Compound  Symmetry  System  Method  Remark  Result  experiment
D022 TiAl3  I4/mmm  -  EAM (force field)  doubtful: it relaxed to a cell whose proportions differ from the given one's by over 8%  lowest zone-centre optic mode frequency (negative when imaginary) 224.3 cm-1  -
Ta2VWC2  P3m1  -  PBEsol  -  lowest zone-centre optic mode frequency (negative when imaginary) 74.30 cm-1  -
AuAg2Sb  P-3m1  -  r2SCAN  -  lowest zone-centre optic mode frequency (negative when imaginary) 33.82 cm-1  -
CaF2  Fm-3m  at 8 GPa  PBEsol  -  lowest zone-centre optic mode frequency (negative when imaginary) 307.2 cm-1; mean κ_lat (T = 300 K) 18.82 W m⁻¹ K⁻¹; average lattice thermal conductivity of the isotopically pure crystal at 300 K 19.01 W m⁻¹ K⁻¹  CaF2 (Fm-3m) at ambient pressure: thermal conductivity = 9.76 W/(m K) (300 K)